r2SCAN meta-GGA predicts that Sr3Al2O6 (I4/mmm) has a calculated bandgap of 2.6 eV. As measured, Sr3Al2O6 (Pa-3) has a band gap of 6.3 eV.
r2SCAN+rVV10 with HSE06 band edges gives nickel(001) in contact with tetragonal zirconia-type hafnium oxide (101) an n-type SBH of 2.45 eV. In the lab, Ni on HfO2 shows a Schottky barrier for electrons of 3.4 eV (ALD film on (100) Si, internal photoemission).
r2SCAN+U gives CoGaCrO$_4$ (cobalt gallium chromium oxide) (P4$_1$22) (600 K) a phonon thermal conductivity of 11 W/m·K, an isotope-pure lattice thermal conductivity (LTC) of 11 W/m·K, a lattice contribution to the thermal conductivity with 100 nm grains of 6.1 W/m·K, a lattice component of thermal diffusivity of 3.1 mm²/s, a C$_V$ per unit volume of 3.65 MJ/(m³ K) and a C$_v$-weighted anharmonic phonon linewidth as % of frequency of 2.2.
r2SCAN+rVV10 with HSE06 band edges gives Mg at the In position in In$_2$MoO$_4$(TeO$_3$)$_2$ (P2$_1$/c) (Wyckoff position 4e (0.18, 0.74, 0.13), at the chemical potential limit most favorable to the defect) an energy of formation for net charge -1 with the electron chemical potential at the VBM of 2.40 eV.
r2SCAN with HSE06 band edges gives Pb at the Bi position in Bi$_{12}$GeO$_{20}$ (I23) (remark: further charges may be stable) a 300 K emission peak width (FWHM) for capture of a CBM electron by the 0 charge state of 0.54 eV.
r2SCAN meta-GGA gives full-Heusler Ni$_2$NbGa a one-dimensional rms displacement of Ni atoms at 298 K of 0.127 Å, a one-dimensional rms displacement of Nb atoms at 298 K of 0.081 Å and a one-dimensional rms displacement of Ga atoms at 298 K of 0.085 Å.
r2SCAN with HSE06 band edges gives C at the N position in ZnAlON (Pmc2$_1$) a FWHM at 300 K of the luminescence from hole capture by a centre of charge -1 of 0.51 eV.
r2SCAN meta-GGA predicts that a random alloy of SrRh1.5Ir0.5 (Fd-3m) has an average sphere-integrated spin moment magnitude per Ir atom of 0.27 Bohr magnetons and an average sphere-integrated spin moment magnitude per Rh atom of 0.31 Bohr magnetons.
r2SCAN+rVV10 gives SbBO$_3$ (C2/c) a 2p orbital population per O atom (occupied states) of 5.0 and a mean energy of the filled oxygen 2p states measured from the valence band edge of -3.44 eV.
HSE06 hybrid DFT predicts that high-temperature Ru$_2$Ge$_3$ has a volume per atom of 15 Å3/atom. In experiments on it, the volume is 14.76 Å³/atom (diffraction).
r2SCAN meta-GGA gives intermetallic Ba$_8$Au$_3$In$_2$ (Cmmm) a 400–700 nm absorption cross section per volume of a sphere in water in the small-particle limit of 33 μm²/μm³ and a 700–1350 nm absorption cross section per volume of a sphere in water in the small-particle limit of 11 μm²/μm³.
r2SCAN+U predicts that La$_2$NpO$_6$ (lanthanum neptunium oxide) (C2/m) has a Np spin moment magnitude (with SOC) of 0.92 Bohr magnetons and a total spin magnetic moment with spin-orbit coupling of 0.95 μB per formula unit.
HSEsol gives intermetallic HfTiCu$_4$In$_2$ (P4/mmm) a density of electronic states g(E) within roughly 0.2 eV on either side of the Fermi level of 0.345 states/eV per atom.
r2SCAN meta-GGA predicts that intermetallic La$_3$NiIr$_2$Zn$_3$ (P$\bar{6}$2m) has an elastic stiffness C11 of 81.4 GPa, an elastic stiffness C12 of 79.2 GPa, an elastic stiffness C13 of 80.5 GPa, an elastic stiffness C33 of 144 GPa and an elastic stiffness C44 of 42.9 GPa.
r2SCAN+rVV10 and r2SCAN predicts that CdC$_4$N$_2$H$_4$Cl$_2$ (C2/m) has an α$_e$ of 3.67, a polaron binding energy E$_{pol}$ (electron) of 101 meV, a m*$_{pol}$ (electron) of 4.0 mₑ and an average LO phonon energy of 26 meV.
r2SCAN+rVV10 predicts that W2HfMoS8 (P3m1) has an E$_{form}$ of -1.1 eV/atom.
r2SCAN + SOC predicts that Ba$_2$Cu$_2$ZrS$_5$ (barium copper zirconium sulfide) (C2/m) (remark: The undoped crystal's own electrons and holes change the coefficient by 10 μV/K or more up to 10¹⁹ per cm³ at 600 K and up to 10²⁰ at 900 K, and the second set's often at heavier doping and lower temperature too. Those values, of which some even have their sign reversed, hang on the gap, and on giving electrons and holes the same relaxation time. r2SCAN usually makes a gap too narrow. HSE06 gives these bands a gap of 0.95 eV) has an intrinsic Seebeck coefficient at 300 K of -99 μV/K, an intrinsic Seebeck coefficient at 600 K of -79 μV/K and an intrinsic Seebeck coefficient at 900 K of -65 μV/K.
r2SCAN with HSE06 band edges gives CoPSe (Pbca) a p-type Fermi-level pinning energy relative to the valence band maximum of 0.12 eV and an n-type pinning energy below the conduction band minimum of 0.01 eV.
DFT (PBEsol) gives intermetallic YRhNi$_2$ (C2/m) a density of electronic states g(E) within roughly 0.4 eV on either side of the Fermi level of 1.133 states/eV per atom, a spin polarisation of the electronic states near the Fermi level of -18.87 %, a max. Γ phonon freq. (computed cell) of 237.0 cm-1 and a largest single-site spin moment (m$_{max}$) of 0.302 Bohr magnetons.
the study of a defect in DD-RSH-CAM (on r2SCAN's structures) predicts that interstitial H in Rb2HgO2 (I4/mmm) has a defect acceptor ionization energy E$_A$ − E$_V$ from DD-RSH-CAM of 3.96 eV.
r2SCAN meta-GGA gives CaPt$_3$Ge (calcium platinum germanide) (P4mm) an imaginary part of the interband dielectric function at 0.5 eV of 26, an imaginary part of the interband dielectric function at 0.75 eV of 32, an imaginary part of the interband dielectric function at 1 eV of 29, an imaginary part of the interband dielectric function at 1.25 eV of 27, an imaginary part of the interband dielectric function at 1.5 eV of 34 and an imaginary part of the interband dielectric function at 2 eV of 23.
r2SCAN meta-GGA predicts that La$_3$PtSi$_2$ (lanthanum platinum silicide) (Pnma) has a spontaneous magnetization of 0.062 T and a P(E$_F$) of 47 %.
r2SCAN + SOC predicts that electrons in Mg2GaPN4 (Pmn21) has a thermopower S with 1e+18 carriers/cm³ at 300 K of -353 μV/K, a thermopower S with 1e+19 carriers/cm³ at 300 K of -168 μV/K and a thermopower S with 1e+20 carriers/cm³ at 300 K of -48 μV/K.
r2SCAN meta-GGA predicts that rock salt LaO has a R at λ = 450 nm of 29 %, a R at λ = 550 nm of 75 %, a R at λ = 633 nm of 76 % and a R at λ = 650 nm of 77 %.
r2SCAN meta-GGA gives CsLaSi$_2$O$_6$ (P4/mmm) a calculated direct band gap of 2.141 eV.
r2SCAN meta-GGA predicts that intermetallic V$_2$Co$_4$Ni$_3$ (C2/m) has an unscreened plasma frequency of 3.32 eV, a √⟨v_F²⟩ of 2.19 ×10⁵ m/s, a product of resistivity and mean free path of 10.9 ×10⁻¹⁶ Ω m², a smallest intraband plasma frequency of 2.79 eV, a maximum Drude plasma frequency of 3.79 eV and a product of resistivity and electron mean free path along the most favourable axis of 8.54 ×10⁻¹⁶ Ω m².
r2SCAN meta-GGA gives FeNb$_3$S$_6$ (iron niobium sulfide) (P6$_3$22) a nearest-neighbour Fe–S distance of 2.45 Å and a nearest-neighbour Nb–S distance of 2.48 Å.
strained cells' levels (r2SCAN, without spin-orbit coupling) gives CaCdSeS (P3m1) a DP constant for holes of 0.8 eV.
r2SCAN meta-GGA predicts that the (1 0 1) face of L10 NiPt (P4/mmm) has an energy of hydrogen adsorption with the regularized-restored SCAN (r²SCAN) functional of -0.431 eV.
r2SCAN + SOC gives Fe4CoNi (C2/m) a m$_{orb}$(Co) for M ∥ c of 0.062 Bohr magnetons, a m$_{orb}$(Ni) for M ∥ c of 0.056 Bohr magnetons and a Ni orbital moment for magnetization along [201] of 0.056 Bohr magnetons.
r2SCAN+rVV10 gives amorphous Te$_{63}$Se$_{20}$Ge$_{17}$ (remark: a learned potential made the glass) a phonon heat capacity C$_v$(500 K) in the harmonic approximation of 0.227 J/(g K) and a phonon heat capacity C$_v$(600 K) in the harmonic approximation of 0.228 J/(g K).
r2SCAN with HSE06 band edges predicts that interstitial H in MgF2 (Pbcn) (in the growth that favours it most) has an energy of formation for net charge +1 with the electron chemical potential at the VBM of -3.34 eV, an energy of formation for net charge 0 with the electron chemical potential at the VBM of 3.79 eV and an energy of formation for net charge -1 with the electron chemical potential at the VBM of 10.69 eV.